CdSnTe<sub>2</sub> (space group P3m1) by r²SCAN+rVV10 => atomic volume 33.9 Å3/atom
BaBiSbO<sub>4</sub> (space group C2/m) by r²SCAN+D3(BJ) => atomic volume 20.1 Å3/atom
corundum-type diindium trioxide by DFT-r2SCAN => atomic volume 12.8 Å3/atom [observed: volume = 12.61 Å³/atom (diffraction)]
chalcopyrite copper aluminum selenide (space group I-42d), +1.5% isotropic strain within the (100) plane by MACE-MPA-0 (machine-learned potential) => atomic volume 22.5 Å3/atom [observed: unstrained CuAlSe2 (I-42d): volume = 21.54 Å³/atom (diffraction)]
BaIn4Sb2 (space group C2/m) by N12 (remark: doubtful: it relaxed to a cell whose proportions differ from the given one's by over 8%) => atomic volume 29.7 Å3/atom
Co<sub>5</sub>GaC<sub>2</sub> (space group Immm), +0.5% isotropic strain within the (001) plane by DFT-r2SCAN (remark: doubtful: it relaxed to a cell whose proportions differ from the given one's by over 8%) => atomic volume 9.6 Å3/atom
tetradymite-type Bi<sub>2</sub>Se<sub>2</sub>Te by rVV10 => atomic volume 31.9 Å3/atom [observed: volume = 29.43 Å³/atom (diffraction)]
NiRhIn2 (space group P4/mmm) by DFT-r2SCAN => atomic volume 15.8 Å3/atom
vulcanite cupric telluride, +3% isotropic strain within the (001) plane by r²SCAN+rVV10 => atomic volume 23.3 Å3/atom [observed: unstrained CuTe (Pmmn): volume = 21.37 Å³/atom (diffraction)]
lanthanum(III) selenite (La<sub>2</sub>(SeO<sub>3</sub>)<sub>3</sub>) (space group Pnma) by DFT-r2SCAN => atomic volume 15.4 Å3/atom [observed: volume = 15.13 Å³/atom (300 K, diffraction)]
Ca<sub>2</sub>Bi<sub>2</sub>Se<sub>5</sub> (space group P-3m1) by DFT-HSE06 => atomic volume 29.2 Å3/atom
ZrSnTe<sub>4</sub> (space group Cmc2<sub>1</sub>), +1.5% [010] uniaxial strain by PET-OMat-S+D3(BJ) (machine-learned potential) => atomic volume 30.5 Å3/atom
Tl<sub>2</sub>SnAs<sub>2</sub>Se<sub>6</sub> (space group P-3) by r²SCAN+rVV10 => atomic volume 28.3 Å3/atom
W<sub>4</sub>Mo<sub>3</sub> (space group I4/mmm), -1% [110] uniaxial strain by EAM (force field) => atomic volume 15.8 Å3/atom
LiMgGa (space group P4/nmm) by DFT-r2SCAN => atomic volume 18.4 Å3/atom
Sr<sub>5</sub>Pd<sub>2</sub>Sn (space group I4/mcm) by DFT-r2SCAN => atomic volume 33.4 Å3/atom
Tl2TiI4Br2 (space group C2/m) by r²SCAN+rVV10 => atomic volume 34.5 Å3/atom
BaFe<sub>2</sub>O<sub>6</sub> (space group P-31m) by DFT-r2SCAN (remark: not the ground state) => atomic volume 13.4 Å3/atom
Mg<sub>2</sub>Zr<sub>5</sub>O<sub>12</sub> (space group P-1) by DFT-r2SCAN => atomic volume 11.7 Å3/atom
IrGe (space group P4/nmm) by DFT-HSE06 => atomic volume 14.9 Å3/atom [observed: IrGe (Pnma): volume = 15.37 Å³/atom (diffraction)]
HgGeS (space group P3m1), +2.4% isotropic strain within the (0001) plane by optB86b-vdW => atomic volume 25.8 Å3/atom
Cu<sub>2</sub>Ga<sub>3</sub> (space group P-3m1), +2.25% [0001] uniaxial strain by DFT-PBEsol => atomic volume 15.0 Å3/atom
Nb<sub>3</sub>V<sub>2</sub>N<sub>6</sub> (space group P6<sub>3</sub>/mcm) by DFT-PBEsol => atomic volume 10.0 Å3/atom
V<sub>2</sub>ZrTaW<sub>4</sub>Si<sub>4</sub> (space group Amm2) by PET-MAD-S 1.6 (machine-learned potential) => atomic volume 14.7 Å3/atom